compound  space group  system  theory  result  experiment
ScIn₂GaN₄ (010)  Cm  film thickness 6.4 Å  MACE-MPA-0 (machine-learned potential)  surface energy 1.44 J/m²  -
NaHgIn  P6̄m2  -  r2SCAN  formation energy -0.26 eV per atom  -
Ni₂CuGa  P4/mmm  -  PET-OMat-S (machine-learned potential)  elastic constant C44 105.2 GPa; Poisson's ratio (Hill average) 0.309; longitudinal speed of sound in a polycrystal 5.438 km/s; transverse speed of sound in a polycrystal 2.857 km/s; elastic Debye temperature 419.0 K  -
CaMg₂In₉  P4/mmm  -  r2SCAN  interband ε2 (3 eV) 6.9; interband ε2 (5 eV) 1.8  -
SrLu₂O₄  Pnma  interstitial Lu (Luᵢ)  HSE06  transition level above valence band (+3/+1) 4.44 eV; transition level below conduction band (+3/+1) 0.86 eV; transition level above valence band (+1/0) 4.66 eV; transition level below conduction band (+1/0) 0.64 eV  -
CaCd2GeSi  I4mm  -  HSE06  density of states within about 0.2 eV of the Fermi level 0.329 states/eV per atom  -
La2MnPd3Sn4  P-4m2  -  r2SCAN  states at Fermi level with spin-orbit coupling 0.40 per eV per atom  -
RbLiY₂O₄  Cmcm  -  r2SCAN shifted to the HSE06 gap  refractive index at 589 nm (along a) 1.88; refractive index at 589 nm (along b) 1.85; refractive index at 589 nm (along c) 1.86  -
Li(O2)4  P2/m  -  r2SCAN+rVV10  vibrational free energy (50 K) 68 meV/atom; vibrational free energy (100 K) 66 meV/atom; vibrational free energy (200 K) 51 meV/atom; vibrational free energy (298 K) 28 meV/atom; vibrational free energy (600 K) -81 meV/atom; vibrational free energy (1000 K) -278 meV/atom  -
fcc Zr  -  -  r2SCAN  volume 23.3 Å³ per atom  Zr (Im-3m): volume = 23.72 Å³/atom (diffraction)
Pd₃PtIn₂Te₆  P3̄m1  -  r2SCAN+rVV10  states at the Fermi level 0.32 per eV per atom  -
Lu₂WO₆  P2/c  -  r2SCAN  strongest Raman line 840 cm-1; strongest Raman line percent of area 43; strongest Raman line efficiency 470 ×10⁻⁹ per cm per sr; total Raman efficiency 1100 ×10⁻⁹ per cm per sr; mean electronic permittivity 4.66  -
Co7Al  Fm-3m  neutral Al vacancy, 32-atom cell, Al-rich  PBEsol  formation energy 2.83 eV  -
Ca₂NiGa  R3m  -  r2SCAN+rVV10  states at the Fermi level per eV per atom of its element (Ca 3d) 0.46; states at the Fermi level per eV per atom of its element (Ni 3d) 0.55; states at the Fermi level per eV per atom of its element (Ga 4s) 0.053; states at the Fermi level per eV per atom of its element (Ga 4p) 1.08  -
C6H18Cl4P2W  P21/c  -  r2SCAN+rVV10  magnetic moment 0.00 μB per atom  -
TaW₆Ti  P4/mmm  -  PBEsol+DMFT  calculated band gap 0.00 eV  -
RbAuH  Cmmm  -  r2SCAN+rVV10  shear modulus 7.5 GPa; Young's modulus 19.8 GPa; Poisson ratio 0.33; density 6.66 g/cm³; hydrostatic bulk modulus 18.8 GPa; universal anisotropy index 5.8  -
ordered Ga₀.₅Al₀.₅N  Pmc2₁  -  r2SCAN  specific heat at 300 K 0.525 J/(g K)  -
BaPd₃Pt₂  P6/mmm  -  r2SCAN  field gradient Vzz (Ba) 12.5 ×10²¹ V/m²; field gradient's asymmetry (Ba) 0.00; quadrupole coupling size (Ba) 71.2 MHz; highest NQR line (Ba) 35.6 MHz; field gradient Vzz (Pd) -3.24 ×10²¹ V/m²  -
Mn₂TaGa  P4/mmm  -  r2SCAN  volume 14.4 Å³ per atom  -
La₂PtBiSb  P3m1  -  r2SCAN+D4  magnetic moment 0.00 μB per atom  -
Sc₂Te₃  R3̄m  -  r2SCAN+rVV10 shifted to the HSE06 gap  calculated onset above band gap 0.81 eV; onset of direct absorption at 10 per μm 2.04 eV; direct absorption at 589 nm 11 per μm; efficiency of an ideal solar cell 0.5 μm thick by direct absorption 11.9 %  -
Y₆P₃TeS₂  C2/m  -  PET-OMAD-S (machine-learned potential)  transverse speed of sound in a polycrystal 3.215 km/s; elastic Debye temperature 376.8 K  -
alpha-quartz GeO₂ (101̄1)  P3₁21  film thickness 3.4 Å  HSE06  mean distance to the nearest neighbour 1.851 Å; distance between the film's outermost nuclei 1.244 Å; shortest distance between two atoms 1.851 Å  -